Measured properties

Measurements on Yb2Ge2Ir (C2/m, Z = 4, diffraction) yield a unit cell volume of 392.2 Å³.